{"formula": "orthorhombic La3MoO7", "sg": "Pmn2_1, no. 31", "xc": "r²SCAN+U", "μ0M [T]": 0.071}
{"formula": "tetragonal Ba(OH)Br·2H2O", "sg": "P4/nmm, no. 129", "case": "positive charge carriers (holes)", "xc": "r²SCAN + spin-orbit coupling", "maximum power factor per unit relaxation time (PF/τ) at 300 K [×10¹⁰ W/(m K² s)]": 9.1, "maximum power factor per unit relaxation time (PF/τ) at 600 K [×10¹⁰ W/(m K² s)]": 18, "maximum power factor per unit relaxation time (PF/τ) at 900 K [×10¹⁰ W/(m K² s)]": 21}
{"formula": "tetragonal CaRh2TlGe", "sg": "I4mm, no. 107", "case": "at 5 GPa", "xc": "r2SCAN meta-GGA", "N(E) within ~0.2 eV of EF [states/eV per atom]": 0.378}
{"formula": "orthorhombic CaAg2SiTe4", "sg": "I222, no. 23", "xc": "r²SCAN+rVV10", "imaginary part of the interband dielectric function at 3 eV": 9.9, "imaginary part of the interband dielectric function at 5 eV": 10}
{"formula": "tetragonal RbAl(NH2)4", "sg": "P4/n, no. 85", "xc": "r²SCAN+rVV10", "calculated energy gap [eV]": 3.82}
{"formula": "trigonal CaAlAtO6", "sg": "P-31c, no. 163", "xc": "r2SCAN meta-GGA", "average Bader volume of Ca [Å³]": 12.4, "average Bader volume of Al [Å³]": 3.2, "average Bader volume of At [Å³]": 11.3, "average Bader volume of O [Å³]": 14.9}
{"formula": "trigonal LaBiSnO6", "sg": "P-31c, no. 163", "case": "at 600 K", "xc": "r2SCAN meta-GGA", "frequency below which phonons contribute 50% of κL in 100 nm grains [cm^-1]": 62, "frequency below which phonons contribute 90% of κL in 100 nm grains [cm^-1]": 249}
{"formula": "Ba5Nb2O9(O2)", "sg": "C2/c", "xc": "PBEsol ΔSCF, scaled to measurement", "estimated energy of the first Ce³⁺ 4f–5d absorption band [eV]": 3.01}
{"formula": "hexagonal KTa2W2N5", "sg": "P-6m2, no. 187", "xc": "r2SCAN meta-GGA", "ΔEf [eV per atom]": -0.87}
{"formula": "trigonal ordered Mg0.5Hg0.5S", "sg": "P3m1, no. 156", "xc": "HSE06 hybrid DFT", "calculated energy gap [eV]": 1.73}
{"formula": "rhombohedral SrAg2HgBr6", "sg": "R3, no. 146", "xc": "r²SCAN+rVV10", "shortest Hg–Br bond length [Å]": 2.78, "shortest Ag–Br bond length [Å]": 2.80, "shortest Sr–Br bond length [Å]": 3.00}
{"formula": "Hf2Cu/SiGe(001) metal-semiconductor junction", "xc": "r²SCAN with HSE06 band edges", "remark": "this method failed its lab check", "barrier height ΦBn [eV]": 0.76, "barrier height ΦBp [eV]": 0.27}
{"formula": "CuAu-ordered copper indium sulfide", "observed": "CuInS2 (chalcopyrite, I-42d): refractive index = 2.6", "xc": "r2SCAN meta-GGA", "onset of the high-absorption region (α ≥ 10/μm) [eV]": 1.932, "reflectivity at 589 nm [%]": 26.16, "refractive index n (λ = 589 nm)": 2.924, "extinction coefficient at 589 nm": 0.664, "refractive index n (λ = 193 nm)": 2.122, "extinction coefficient at 193 nm": 2.013}
{"formula": "tetragonal ordered Al0.5In0.5Se", "sg": "P4/mmm, no. 123", "xc": "RPA@r²SCAN", "mixing energy relative to InSe and AlSe in the Fm-3m structure [meV atom⁻¹]": 61.29}
{"formula": "tetragonal RbNaS", "sg": "P4/nmm, no. 129", "case": "native Na interstitial, in the growth that favours it most", "xc": "r²SCAN+rVV10 with HSE06 band edges", "midgap formation energy [eV]": 0.21}
{"formula": "orthorhombic calcium magnesium silicide (CaMgSi)", "sg": "Pnma, no. 62", "case": "missing Mg atom", "xc": "HSE06 hybrid DFT", "charge-state transition level (−/0) referenced to the VBM [eV]": 0.00, "charge-state transition level (−/0) under the CBM [eV]": 0.29, "charge-state transition level (2−/−) referenced to the VBM [eV]": 0.03, "charge-state transition level (2−/−) under the CBM [eV]": 0.27}
{"formula": "tetragonal TiCo2Pt", "sg": "P4/mmm, no. 123", "xc": "r2SCAN meta-GGA", "DOS(EF) (with SOC) [per eV per atom]": 0.55, "SOC-corrected cohesive energy [eV per atom]": 5.25}
{"formula": "monoclinic La4IrAu", "sg": "P2_1/m, no. 11", "xc": "r2SCAN meta-GGA", "Au 5d orbital occupancy per atom": 9.5, "centroid of the occupied Au 5d PDOS (EF = 0) [eV]": -5.02}
{"formula": "tetragonal TiCo2Rh", "sg": "P4/mmm, no. 123", "xc": "r2SCAN meta-GGA", "ΔEf [eV per atom]": -0.37}
{"formula": "trigonal TlBiCdCl6", "sg": "P-31c, no. 163", "xc": "r²SCAN shifted to the HSE06 gap + spin-orbit coupling", "refractive index at 589 nm (E ⊥ c)": 2.08, "refractive index along the c axis at 589 nm": 2.07}
{"formula": "Na3Ce2NpTe6", "sg": "C2/m", "xc": "r²SCAN+rVV10", "shortest Np–Te bond length [Å]": 3.17, "shortest Ce–Te bond length [Å]": 3.19, "shortest Na–Te bond length [Å]": 3.24}
{"formula": "rhombohedral MgScAlHfO6", "sg": "R3, no. 146", "xc": "BLYP", "remark": "doubtful: it includes the strain energy of another functional's geometry", "ΔEf [eV per atom]": -3.46}
{"formula": "tetragonal CuGa4AlTe8", "sg": "P-42m, no. 111", "xc": "r²SCAN+rVV10 and r²SCAN", "maximum longitudinal piezoelectric coefficient e33* [C/m2]": 0.05, "highest longitudinal piezoelectric charge constant d [pC/N]": 0.7, "maximum shear piezoelectric charge constant [pC/N]": 1.7, "absolute value of the hydrostatic piezoelectric modulus dh [pC/N]": 0.0, "effective g33 along the optimum direction [mV m/N]": 6.6, "maximum k_t² [%]": 0.0}
{"formula": "hexagonal Cs2Mo3As3(10-10) surface", "sg": "P-6m2, no. 187", "case": "terminated by a half layer of Cs over Cs", "xc": "r²SCAN+rVV10", "vacuum work function [eV]": 1.50}
{"formula": "cubic SrSnF6", "sg": "Fm-3m, no. 225", "case": "conduction-band electrons", "xc": "HSE06 + spin-orbit coupling", "maximum power factor per unit relaxation time (PF/τ) at 300 K [×10¹⁰ W/(m K² s)]": 3.4, "maximum power factor per unit relaxation time (PF/τ) at 600 K [×10¹⁰ W/(m K² s)]": 9.2, "maximum power factor per unit relaxation time (PF/τ) at 900 K [×10¹⁰ W/(m K² s)]": 16}
{"formula": "orthorhombic Sr2Au5Al3", "sg": "Ibam, no. 72", "xc": "r2SCAN meta-GGA", "σ_abs/V for a small spherical nanoparticle in water at λ = 400–700 nm [μm²/μm³]": 24, "σ_abs/V for a small spherical nanoparticle in water at λ = 700–1350 nm [μm²/μm³]": 3.8}
{"formula": "orthorhombic YPtGe", "sg": "Pnma, no. 62", "xc": "r2SCAN meta-GGA", "rms vibrational amplitude of yttrium along a single axis at T = 298 K [Å]": 0.078, "rms vibrational amplitude of platinum along a single axis at T = 298 K [Å]": 0.079, "rms vibrational amplitude of germanium along a single axis at T = 298 K [Å]": 0.079}
{"formula": "BaCa3Ge2", "sg": "Pmc21", "xc": "r2SCAN meta-GGA", "rms vibrational amplitude of barium along a single axis at T = 298 K [Å]": 0.120, "rms vibrational amplitude of calcium along a single axis at T = 298 K [Å]": 0.130, "rms vibrational amplitude of germanium along a single axis at T = 298 K [Å]": 0.114}
{"formula": "a-Y0.8Ta0.2O1.7/gallium nitride interface", "xc": "r²SCAN with hybrid band edges", "remark": "a learned potential made the glass", "valence band discontinuity (barrier for holes from GaN into Y0.8Ta0.2O1.7) [eV]": 1.203}
{"formula": "cubic Y4PtGa12", "sg": "Im-3m, no. 229", "xc": "PBEsol + spin-orbit coupling", "Drude plasma frequency [eV]": 3.2, "square root of the mean-square Fermi velocity [×10⁶ m/s]": 0.57, "ħω_ln [meV]": 14, "Allen–Dynes root-mean-square phonon frequency ω2 [meV]": 17, "λ⟨ω²⟩ [meV²]": 81, "energy below which phonons contribute 50% of the EPC constant λ [meV]": 15}
{"formula": "Ta in the Cu matrix (T = 600 K)", "xc": "r2SCAN meta-GGA", "grain-boundary segregation free energy ΔG_seg [eV]": -0.586, "segregation energy at the most favourable site [eV]": -0.716, "solute relaxation volume [Å³]": 7.86}
{"formula": "hexagonal Ti3AuN2", "sg": "P6_3/mmc, no. 194", "xc": "MACE-MPA-0 (machine-learned potential)", "ΔEf [eV per atom]": -1.34}